First-principles data

| Formula | Symmetry | Method | Remark | Formation energy [eV per atom] | experiment |
|---|---|---|---|---|---|
| Co2 Ni9 | #63 | r2SCAN meta-GGA | - | 0.0 | - |
| B1 Ir6 Sc1 Sn1 | #216 | r2SCAN meta-GGA | - | -0.5 | - |
| Cu1 Ni3 Sn3 | #8 | GGA-PBEsol | - | -0.1 | - |
| Ag1 Sb1 Te3 | #166 | r²SCAN+rVV10 | - | 0.0 | - |
| Mo3 S8 V1 | #44 | MS0 | doubtful: it includes the strain energy of another functional's geometry | -0.8 | - |
| As1 Fr1 K2 | #225 | r²SCAN+rVV10 | - | -0.4 | - |
| Ba1 Bi2 O4 | #12 | r2SCAN meta-GGA | - | -1.8 | - |
| Ag1 F1 Se1 Sn1 | #129 | r2SCAN meta-GGA | - | -1.0 | - |
| La1 Ni1 O6 Te1 | #5 | r²SCAN+U | - | -2.0 | - |
| MgRhAu2 | P4/mmm | r2SCAN meta-GGA | - | -0.4 | - |
| B4 Bi1 N2 P1 | #8 | RPA@r²SCAN | - | 0.1 | - |
| Ru1 Sb1 | #62 | r2SCAN meta-GGA | - | -0.1 | - |
| Co1 Ni1 | #141 | r2SCAN meta-GGA | - | 0.0 | - |
| As2 Cu2 Hf1 | #164 | r2SCAN meta-GGA | - | -0.5 | - |
| ordered Hg0.5Zn0.5Te | #31 | r²SCAN+rVV10 | - | -0.3 | - |
| Cl4 I2 Np1 Rb2 | #12 | r²SCAN+rVV10 | - | -2.0 | - |
| As1 Cs1 F2 O1 | #19 | r2SCAN meta-GGA | - | -2.2 | - |
| Ir2 La1 Sc1 Zr1 | #119 | r2SCAN meta-GGA | - | -0.9 | - |
| Al8 Cu1 | #139 | r2SCAN meta-GGA | - | 0.0 | - |
| ReNClF5 | P21/m | r²SCAN+rVV10 | - | -1.7 | - |
| Nb1 Te6 V2 | #12 | r²SCAN+rVV10 | - | -0.5 | - |
| Ga1 N1 O4 Sn1 | #7 | r²SCAN+rVV10 | - | -1.6 | - |
| B1 In4 P5 | #119 | r2SCAN meta-GGA | - | -0.1 | - |
| Ba2Cu2Te4O11Br2 | P-1 | r2SCAN meta-GGA | - | -1.5 | - |
| Ga3 Rh1 Sc3 Sn2 | #189 | r2SCAN meta-GGA | - | -0.7 | - |
| Ag1 Al1 Zr1 | #189 | PET-OMAD-S (machine-learned potential) | - | -0.3 | - |
| Ba2 Ge1 Pt1 Rh1 | #129 | r2SCAN meta-GGA | - | -0.8 | - |
| Fe1 Nd1 O3 | #62 | r²SCANh | - | -2.8 | formation enthalpy -1360 kJ/mol (compiled experimental thermochemistry) |
| Au1 Pt1 Sr4 | #123 | LAK | doubtful: it includes the strain energy of another functional's geometry | -0.7 | - |
| Bi4 Cd1 In3 Li1 | #215 | r²SCAN+rVV10 | - | -0.1 | - |
| Ag3 Al2 Ba1 | #63 | r2SCAN meta-GGA | - | -0.3 | - |
| Ge1 Hg2 Te4 | #82 | GGA-PBEsol | - | -0.1 | - |